Calculated properties

We ran HSE06 hybrid DFT on SrPd2Pb2 (P4/nmm) and found that its calculated VBM–CBM gap is 0.00 eV.

When Ag2Al2Te3S (C2) is calculated with GW (G0W0@r2SCAN), the calculated VBM–CBM gap is 2.44 eV.

We ran DFT (PBEsol) on elemental iron (Fm-3m) (remark: doubtful) and found that its calculated VBM–CBM gap is 0.00 eV. As measured, Fe (Im-3m) has a band gap of 0 eV (a metal, no gap).

We ran r2SCAN meta-GGA on Mo2CuAl9 (P312) and found that its calculated VBM–CBM gap is 0.00 eV.

We ran HSE06 hybrid DFT on Ca2AsP (P-6m2) and found that its calculated VBM–CBM gap is 0.58 eV.

We ran PBE0+SOC on Rb2PdS2 (Immm) (+0.5% [100] uniaxial strain) and found that its calculated VBM–CBM gap is 2.96 eV.

When Ca3SnF2 (Cmcm) (external pressure of 1.5 GPa) is calculated with SG4, the calculated VBM–CBM gap is 1.01 eV.

We ran HSE06 hybrid DFT on Cs2K2CdP2 (R-3m) and found that its calculated VBM–CBM gap is 1.36 eV.

When Zr2Br3Cl3 (P-62m) is calculated with HSE06 hybrid DFT, the calculated VBM–CBM gap is 1.03 eV.

We ran HSE06+D3(BJ) on 1T-hafnium(IV) sulfide (P-3m1) and found that its calculated VBM–CBM gap is 1.85 eV. Experiment gives it a band gap of 1.96 eV.

When Pu2IBr3 (C2/m) is calculated with HSE06 hybrid DFT, the calculated VBM–CBM gap is 0.00 eV.

When CsAuPaS3 (Cmcm) is calculated with HSE06 hybrid DFT, the calculated VBM–CBM gap is 2.31 eV.

We ran HSE06 hybrid DFT on W2MoTe2Se4 (P-6m2) and found that its calculated VBM–CBM gap is 1.15 eV.

We ran HSE06 hybrid DFT on K3H2Cl (P-3m1) and found that its calculated VBM–CBM gap is 4.76 eV.

We ran DD-r2SCANH on HfTiNi2Si2 (R3m) (-0.5% biaxial strain parallel to (0001)) and found that its calculated VBM–CBM gap is 1.00 eV.

When CuNiF7 (P-1) is calculated with HSE06 hybrid DFT, the calculated VBM–CBM gap is 1.87 eV.

We ran HSE06 hybrid DFT on YCu4Al2 (I4/mmm) (-3.6% biaxial strain in the (001) plane) and found that its calculated VBM–CBM gap is 0.00 eV.

When Ge2Bi2Se5 (Cm) is calculated with HSE06 hybrid DFT, the calculated VBM–CBM gap is 0.65 eV.

When Mg2NaAlTe4 (I-42m) is calculated with DD-r2SCANH, the calculated VBM–CBM gap is 3.71 eV.

When C10H13O11Pr (P-1) is calculated with HSE06 hybrid DFT (remark: 4f levels left out), the calculated VBM–CBM gap is 4.30 eV.

We ran r2SCAN+D3(BJ)-ATM on CaCdZn2S4 (Amm2) and found that its calculated VBM–CBM gap is 2.22 eV.

We ran HSE06 hybrid DFT on LiBaTe2 (P4/nmm) and found that its calculated VBM–CBM gap is 0.00 eV.

We ran HISS on SnGe3C2 (P3m1) (external pressure of 5 GPa) and found that its calculated VBM–CBM gap is 0.00 eV.

We ran HSE06 hybrid DFT on K2UNpS4 (P2/m) and found that its calculated VBM–CBM gap is 0.68 eV.

When CuSi2P3 (Imm2) (at 9 GPa) is calculated with HSE06 hybrid DFT, the calculated VBM–CBM gap is 0.15 eV.

When Na2NiGaF7 (Imma) is calculated with HSE06 hybrid DFT, the calculated VBM–CBM gap is 5.91 eV.

When LiCd2AlS4 (I-42m) is calculated with HSE06 hybrid DFT, the calculated VBM–CBM gap is 3.41 eV.

We ran r2SCAN meta-GGA on MgZrTa (Cmme) and found that its calculated VBM–CBM gap is 0.00 eV.

We ran HSE06 hybrid DFT on BaNpO4 (Pbcm) and found that its calculated VBM–CBM gap is 3.79 eV.

We ran vdW-DF3-opt2 on TiMo3 (Fm-3m) and found that its calculated VBM–CBM gap is 0.00 eV.

When CuAuTe2Se2 (P2/c) is calculated with HSE06 hybrid DFT, the calculated VBM–CBM gap is 0.25 eV.

When CuScTi12O26 (C2/m) is calculated with r2SCAN+U, the calculated VBM–CBM gap is 0.17 eV.